At the HSE06 level, BaAl2Ge2O8 [No. 14] shows a calculated Eg of 5.95 eV. According to r²SCAN, Ni3TeO6 [No. 146] (remark: the magnetic order is undecided) has a largest atomic magnetic moment of 1.63 μB, a magnetization of 0.00 T and an energy by which FM order is favored over the best competing order of -18 meV per magnetic atom. In experiments on Ni3TeO6 (R3), the ordered moment is 2.03 μB (for Ni, neutron powder diffraction). At the r²SCAN level, La2MgZn2 [No. 65] shows a lanthanum site moment of 0.17 μB, a magnesium site moment of 0.03 μB and a zinc site moment of 0.03 μB. According to HSE06, Rh2PdAl [P4/mmm] (on the lattice of Rh2CuAl) has a lowest q = 0 optical phonon frequency ν_opt (minus sign if imaginary) of 76.35 cm-1.